GaSb(110)/SiS2(010) heterojunction by r2SCAN+rVV10 with HSE06 band edges => VBM of GaSb relative to SiS2 2.43 eV, CBM of GaSb relative to SiS2 -0.837 eV
Zn2MoO4(TeO3) in P21 by r²SCAN => volume per atom 14.2 A^3/atom; vs experimental value: volume = 14.14 Å³/atom (293 K, diffraction)
LaCCl in C2/m by r2SCAN+rVV10 => E_exf 13.3 meV Å⁻²
Cr2(CN2)3 in R-3c, at 600 K by r²SCAN => ρc_v 3.02 MJ/(m³ K)
ordered Mg0.75Zn0.25Te in P-43m, no. 215 by r2SCAN+rVV10 and r2SCAN (remark: signs depend on the cell's orientation) => piezoelectric matrix element d14 (strain-charge form) 4.9 pC/N
ScRh7 in Fm-3m, no. 225 by r²SCAN => NN Rh–Rh separation 2.72 Å, nearest-neighbour Sc–Rh distance 2.72 Å
KMgIrCl6 in P-31c, no. 163, at 300 K by r2SCAN+rVV10 => κ_L along a 1.5 W/m-K, b-direction phonon thermal conductivity k_ph 1.5 W/m-K, κ_lat (c axis) 0.57 W/m-K
Ti6MnAs2 in P-62m, no. 189 by r²SCAN => J_s 0.29 T, spin polarization P at the Fermi energy 8 %
KBaHfNbO6 in F-43m, no. 216, temperature: 300 by r²SCAN => lattice thermal conductivity along the c axis at 300 K (BTE, r2SCAN) 7.50 W/m-K
InGaP2O8 in C2 by r²SCAN (remark: without LO-TO splitting) => highest optical phonon frequency at Γ 1163 1/cm
Ba3Ni in Cmmm, no. 65 by HSE => min. optical phonon freq. at Γ (imag. as negative) 40.90 1/cm
PtTi15O32 in C2 by r²SCAN => volume per atom 10.3 A^3/atom